As measured, RuSrO3 (orthorhombic perovskite, Pnma) has a saturation moment per atom of 0.32 μB (single crystal, magnetization). We ran PBEsol on RuSrO₃ (Imma) and found that its magnetic moment is 0.35 μB/atom.
We ran r²SCAN+rVV10 on Ba6IrBi2 (P21/c) and found that its magnetic moment is 0.11 μB/atom.
When CdHf₂N (P6₃/mmc) is calculated with r2SCAN, the magnetic moment is 0.00 μB/atom.
We ran r2SCAN on Ga₃V₂Ti₃ (P6₃/mcm) and found that its magnetic moment is 0.00 μB/atom.